DFT results

We ran LDA on a nanosheet of Sn2HfSiO6 [R3] (thickness of 2 layers) (remark: doubtful) and found that its surface ionization energy is 5.06 eV.
When MgPd5Al2 [Pbam] is calculated with r²SCAN, the σ_abs/V for a small spherical nanoparticle in water at λ = 400–700 nm is 21 μm²/μm³ and the σ_abs/V for a small spherical nanoparticle in water at λ = 700–1350 nm is 3.6 μm²/μm³.
We ran r²SCAN+rVV10 on SrO(100) covered by Fe(110) and found that its shortest nearest-neighbour distance across the interface is 1.93 angstrom and its interface dipole (ID) is 3.26 eV.
We ran r²SCAN on Mg9InGa2 [P4/mmm] and found that its orbital-resolved DOS at E_F for In 5s (eV⁻¹ per In atom) is 0.067, its orbital-resolved DOS at E_F for In 5p (eV⁻¹ per In atom) is 0.71, its orbital-resolved DOS at E_F for Ga 4s (eV⁻¹ per Ga atom) is 0.057 and its orbital-resolved DOS at E_F for Ga 4p (eV⁻¹ per Ga atom) is 0.72.
When Mg3MoN4 [Pmn21] is calculated with r²SCAN (remark: without LO-TO splitting), the highest-frequency Γ mode without LO–TO splitting is 882 cm-1.
We ran HSE on K2BiHgO4 [C2] and found that its largest sphere-integrated O moment magnitude is 0.36 μ_B.
We ran HSE on anti-La2O3-type Mg3N2 (-1.5% equibiaxial strain in (11-20)) and found that its cell length a is 3.383 angstrom, its c-axis lattice parameter is 5.560 angstrom, its volumetric mass density is 3.003 g cm⁻³, its ⟨d_NN⟩ is 2.101 angstrom, its minimum distance from Mg to its nearest neighbors is 2.038 angstrom and its longest Mg–neighbour distance in the first coordination sphere is 2.409 angstrom. Experimentally, unstrained Mg3N2 (body-centred cubic, Ia-3) has a density of 2.71 g/cm³.
We ran r²SCAN on Li7FeN4 [P21/m] and found that its mean atomic volume is 8.9 A^3/atom.
When SmPtF7 [P21/c] is calculated with r²SCAN, the elastic tensor component C44 is 53.9 GPa, the elastic tensor component C55 is 46.9 GPa, the elastic tensor component C66 is 36.4 GPa, the elastic tensor component C15 is 23.8 GPa, the elastic tensor component C25 is -15.9 GPa and the elastic tensor component C35 is 0.9 GPa.
When Cu6GaO8 [Fm-3m] is calculated with HSE, the theoretical min. direct gap is 1.48 eV.
We ran PET-OMAD-S (machine-learned potential) on ordered NaBa0.5Sr0.5P [P-4m2] and found that its E_form is -0.76 eV atom⁻¹.
We ran r²SCAN+U on a chemically disordered alloy of Ni0.5Co0.5TiO3 [R-3] and found that its average sphere-integrated spin moment magnitude per Co atom is 2.58 μ_B, its average sphere-integrated spin moment magnitude per Ni atom is 1.69 μ_B and its average sphere-integrated spin moment magnitude per O atom is 0.05 μ_B.
When Sb4As2Se3 [C2/m] is calculated with r²SCAN+rVV10, the bulk elastic modulus is 33 GPa.
We ran r²SCAN on Nb2MoO6 [P-1] and found that its E_form is -2.48 eV atom⁻¹.
When ScHf3Ge4 [Pm] is calculated with r²SCAN, the interband imaginary permittivity ε″ at 0.5 eV is 32, the interband imaginary permittivity ε″ at 0.75 eV is 34, the interband imaginary permittivity ε″ at 1 eV is 31, the interband imaginary permittivity ε″ at 1.25 eV is 27, the interband imaginary permittivity ε″ at 1.5 eV is 24 and the interband imaginary permittivity ε″ at 2 eV is 19.
We ran HSE12s on A15 V3Ge [Pm-3n] (uniaxially strained by -1% along [001]) and found that its mean atomic volume is 13.0 A^3/atom. Experiment gives unstrained V3Ge (Pm-3n) a volume of 13.55 Å³/atom (diffraction).
When a-(In2O3)0.325(SnO2)0.517(SiO2)0.159 is calculated with r²SCAN+rVV10 (remark: a learned potential made the glass), the gravimetric density is 6.240 g cm⁻³, the elastic modulus is 112.236 GPa, the average number of nearest neighbors per cation is 5.527, the mean nearest-neighbour bond distance is 2.071 angstrom and the formation energy per atom is -1.919 eV atom⁻¹.
When YAlTiO5 [Pbam] (at a temperature of 600 K) is calculated with r²SCAN, the a-axis κ_ph within one 100 nm crystallite is 2.6 W/mK, the intragranular κ_lat along the b axis (grain size 100 nm) is 3.9 W/mK and the single-grain lattice thermal conductivity κ_l (c axis, 100 nm grain) is 3.7 W/mK.
When CuHgSI [Pna21] is calculated with r²SCAN+rVV10, the elastic tensor component C11 is 63.3 GPa, the elastic tensor component C12 is 34.8 GPa, the elastic tensor component C13 is 27.0 GPa, the elastic tensor component C22 is 53.1 GPa, the elastic tensor component C23 is 28.3 GPa and the elastic tensor component C33 is 68.9 GPa.
We ran r²SCAN+rVV10 with HSE06 band edges on an Al substitutional on Sn in chalcopyrite MgSnSb2 and found that its (0/1−) acceptor level above the valence band is 0.02 eV and its (0/1−) acceptor level below the conduction band is 1.00 eV.
We ran r²SCAN on Al5Ga3Sb4As4 [Cm] and found that its bulk elastic modulus is 58 GPa.
We ran r²SCAN+rVV10 on LaS(100) covered by Sn(110) and found that its work of separation is 1.24 J/m^2, its shortest nearest-neighbour distance across the interface is 3.26 angstrom and its ΔΦ (Sn relative to LaS) is 2.53 eV.
We ran r²SCAN+SOC on CdInSbS [R3m] (remark: The undoped crystal's own electrons and holes change the coefficient by 10 μV/K or more up to 10¹⁹ per cm³ at 300 K, up to 10¹⁹ at 600 K and up to 10²⁰ at 900 K, and the second set's often at heavier doping and lower temperature too. Those values hang on the gap, and on giving electrons and holes the same relaxation time. r2SCAN usually makes a gap too narrow. HSE06 gives these bands a gap of 0.04 eV) and found that its intrinsic Seebeck coefficient at room temperature with DOS scattering is 8 μV K⁻¹, its intrinsic Seebeck coefficient at 600 K with DOS scattering is -54 μV K⁻¹ and its intrinsic Seebeck coefficient at 900 K with DOS scattering is -71 μV K⁻¹.
When Y2RuRh [P4/mmm] is calculated with r²SCAN, the EFG V_zz (Y) is 0.24 ×10²¹ V/m², the electric field gradient asymmetry η at the yttrium nucleus is 0.00, the EFG V_zz (Ru) is 1.97 ×10²¹ V/m², the electric field gradient asymmetry η at the ruthenium nucleus is 0.00, the magnitude of the Ru quadrupole coupling constant is 21.9 MHz and the frequency of the uppermost Ru NQR line is 6.58 MHz.